## VZn2 (Cmcm)
r2SCAN results
remark: The state that began with all its spins parallel has moments of quite other sizes, and lies 110 meV per spin above this order in r2SCAN, which is far less than in the model. So its spins don't follow the model, and none of these values can be relied on
critical temperature for antiferromagnetic order: 558 K
T_MFA: 1010 K
Θ_CW: -897 K
magnon bandwidth: 423 meV
spin-wave velocity along the fastest direction: 110 km/s

## tetragonal NiFeP (I4̄m2)
r2SCAN results
critical temperature for antiferromagnetic order: 450 K
T_MFA: 593 K
magnon bandwidth: 216 meV
spin-wave velocity along the fastest direction: 88 km/s

## rhombohedral WNiMg₂O₆ (R3)
r²SCAN+U results
critical temperature for antiferromagnetic order: 13 K
T_MFA: 15 K
Θ_CW: -14 K
magnon bandwidth: 3.9 meV
spin-wave velocity along the fastest direction: 2.7 km/s
lowest spin-wave speed c_min: 1.8 km/s

## orthorhombic VBaS₃ (Cmc2₁)
r2SCAN results
critical temperature for antiferromagnetic order: 36 K
T_MFA: 124 K
Θ_CW: 118 K
observed: VBaS3 (P63/mmc): Néel temperature 30 K

## TiFeP (Pnma)
r2SCAN results
critical temperature for antiferromagnetic order: 553 K
T_MFA: 829 K
magnon bandwidth: 351 meV
spin-wave velocity along the fastest direction: 53 km/s

## RuO2 (Pbcn)
r2SCAN results
critical temperature for antiferromagnetic order: 356 K
T_MFA: 471 K
Θ_CW: -302 K
magnon bandwidth: 235 meV
spin-wave velocity along the fastest direction: 66 km/s
lowest spin-wave speed c_min: 43 km/s

## Sr2ScWO6 (P-1)
r²SCAN+U results
critical temperature for antiferromagnetic order: 49 K
T_MFA: 100 K
Θ_CW: -97 K
magnon bandwidth: 53 meV
spin-wave velocity along the fastest direction: 34 km/s
lowest spin-wave speed c_min: 1.9 km/s

## monoclinic CoNiCa₂Si₄O₁₂ (C2)
r²SCAN+U results
critical temperature for antiferromagnetic order: 12 K
T_MFA: 19 K
Θ_CW: 5.8 K
magnon bandwidth: 6.9 meV
spin-wave velocity along the fastest direction: 0.97 km/s
lowest spin-wave speed c_min: 0.81 km/s

## cubic NiHgRb₂F₆ (Fm3̄m)
r²SCAN+U results
critical temperature for antiferromagnetic order: 11 K
T_MFA: 24 K
Θ_CW: -56 K
magnon bandwidth: 11 meV
spin-wave velocity along the fastest direction: 7.1 km/s
lowest spin-wave speed c_min: 2.4 km/s

## rhombohedral HfMnCl₆ (R3̄)
r²SCAN+U+rVV10 results
critical temperature for antiferromagnetic order: 4.1 K
T_MFA: 5.1 K
Θ_CW: -9.8 K
magnon bandwidth: 0.77 meV

## K2NiF4-type FeK₂F₄
r²SCAN+U results
critical temperature for antiferromagnetic order: 45 K
T_MFA: 109 K
Θ_CW: -112 K
magnon bandwidth: 14 meV
spin-wave velocity along the fastest direction: 6.3 km/s
observed: Néel temperature 67 K

## orthorhombic GaV₃N (Cmcm)
r2SCAN results
remark: The state that began with all its spins parallel has lost its moments, and lies 3.8 meV per spin above this order in r2SCAN, which is far less than parallel spins do in the model. So its spins don't follow the model, and none of these values can be relied on
critical temperature for antiferromagnetic order: 116 K
T_MFA: 168 K
magnon bandwidth: 264 meV

## tetragonal MnY₂BaS₅ (I4/mcm)
r2SCAN results
critical temperature for antiferromagnetic order: 78 K
T_MFA: 108 K
Θ_CW: -108 K
magnon bandwidth: 11 meV
spin-wave velocity along the fastest direction: 8.7 km/s
lowest spin-wave speed c_min: 4.9 km/s

## Rb2EuMgBi2 (P-4m2)
r²SCAN+U results
critical temperature for antiferromagnetic order: 11 K
T_MFA: 26 K
Θ_CW: -32 K

## monoclinic RuAg₂Br₄F₂ (C2/m)
r²SCAN+rVV10 results
critical temperature for antiferromagnetic order: 43 K
T_MFA: 64 K
Θ_CW: -84 K
magnon bandwidth: 17 meV
spin-wave velocity along the fastest direction: 11 km/s
lowest spin-wave speed c_min: 6.9 km/s

## K4CoMo4O15 (P-1)
r²SCAN+U results
critical temperature for antiferromagnetic order: 0.89 K
T_MFA: 2.8 K
Θ_CW: -2.8 K
magnon bandwidth: 0.48 meV
spin-wave velocity along the fastest direction: 0.34 km/s

## rhombohedral BiFeO3 (R3c)
r2SCAN results
critical temperature for antiferromagnetic order: 653 K
T_MFA: 903 K
Θ_CW: -897 K
magnon bandwidth: 105 meV
spin-wave velocity along the fastest direction: 37 km/s
observed: Néel temperature 370 °C (G-type), highest magnon energy 72.5 meV (at 5 K, by inelastic neutron scattering, on co-aligned single crystals)

## tetragonal Sc₂Co₂O₇ (I4₁/a)
r²SCAN+U results
critical temperature for antiferromagnetic order: 5.0 K
T_MFA: 22 K
Θ_CW: -62 K
magnon bandwidth: 20 meV
spin-wave velocity along the fastest direction: 7.9 km/s

## cubic perovskite CrLaO₃
r2SCAN results
critical temperature for antiferromagnetic order: 367 K
T_MFA: 520 K
Θ_CW: -589 K
magnon bandwidth: 92 meV
spin-wave velocity along the fastest direction: 31 km/s
observed: CrLaO3 (Pnma): Néel temperature 282 K, Curie-Weiss temperature -600 K

## NbCoRhZn (F-43m)
r2SCAN results
critical temperature for antiferromagnetic order: 438 K
T_MFA: 599 K
magnon bandwidth: 417 meV
spin-wave velocity along the fastest direction: 100 km/s

## orthorhombic MnYSr₂S₅ (Cmc2₁)
r2SCAN results
critical temperature for antiferromagnetic order: 117 K
T_MFA: 232 K
Θ_CW: -36 K
magnon bandwidth: 42 meV
spin-wave velocity along the fastest direction: 16 km/s

## V4MoMn (P-3m1)
r2SCAN results
critical temperature for antiferromagnetic order: 1260 K
T_MFA: 2040 K
Θ_CW: -2810 K
magnon bandwidth: 616 meV
spin-wave velocity along the fastest direction: 170 km/s

## CuSn(BO3)2 (P-1)
r²SCAN+U results
critical temperature for antiferromagnetic order: 4.3 K
T_MFA: 6.0 K
Θ_CW: -0.28 K
magnon bandwidth: 4.6 meV
spin-wave velocity along the fastest direction: 1.6 km/s
lowest spin-wave speed c_min: 0.46 km/s

## orthorhombic OsSr₂RbO₅ (Immm)
r2SCAN results
critical temperature for antiferromagnetic order: 90 K
T_MFA: 599 K
Θ_CW: -547 K
magnon bandwidth: 123 meV
spin-wave velocity along the fastest direction: 72 km/s

## KGd2CuSe4 (Cmcm)
r²SCAN+rVV10 results
critical temperature for antiferromagnetic order: 8.9 K
T_MFA: 14 K
Θ_CW: -18 K
magnon bandwidth: 1.2 meV
spin-wave velocity along the fastest direction: 0.58 km/s
lowest spin-wave speed c_min: 0.24 km/s

## Y6CrGe2S14 (P1)
r2SCAN results
critical temperature for antiferromagnetic order: 5.1 K
T_MFA: 18 K
Θ_CW: -17 K
magnon bandwidth: 2.5 meV
spin-wave velocity along the fastest direction: 2.1 km/s

## 6H-perovskite Ru₂ZnBa₃O₉
r2SCAN results
remark: With all its spins parallel, the crystal lies 259 meV per spin above this order in r2SCAN, which is far more than in the model. So its spins don't follow the model, and none of these values can be relied on
critical temperature for antiferromagnetic order: 105 K
T_MFA: 271 K
Θ_CW: -353 K
magnon bandwidth: 60 meV
spin-wave velocity along the fastest direction: 32 km/s
lowest spin-wave speed c_min: 7.2 km/s

## rhombohedral HfPdF₆ (R3̄)
r2SCAN results
critical temperature for antiferromagnetic order: 16 K
T_MFA: 21 K
Θ_CW: -22 K
magnon bandwidth: 5.8 meV
spin-wave velocity along the fastest direction: 4.0 km/s

## tetragonal AlZnCo₂ (P4/mmm)
r2SCAN results
critical temperature for antiferromagnetic order: 173 K
T_MFA: 249 K
Θ_CW: -519 K
magnon bandwidth: 463 meV
spin-wave velocity along the fastest direction: 150 km/s
lowest spin-wave speed c_min: 45 km/s

## tetragonal ZnAgCaF₆ (P4₂nm)
r2SCAN results
critical temperature for antiferromagnetic order: 2.5 K
T_MFA: 24 K
Θ_CW: -28 K

## orthorhombic MnKF₃ (Imma)
r²SCAN+U results
critical temperature for antiferromagnetic order: 81 K
T_MFA: 113 K
Θ_CW: -122 K
magnon bandwidth: 12 meV
spin-wave velocity along the fastest direction: 4.3 km/s
observed: MnKF3 (Pm-3m): Curie-Weiss temperature -158 K; MnKF3 (distorted cubic perovskite): Néel temperature 88.3 K

## orthorhombic Sn₂FeF₁₁ (Ibam)
r²SCAN+U results
critical temperature for antiferromagnetic order: 13 K
T_MFA: 20 K
Θ_CW: -21 K
magnon bandwidth: 2.1 meV
spin-wave velocity along the fastest direction: 1.2 km/s
lowest spin-wave speed c_min: 0.76 km/s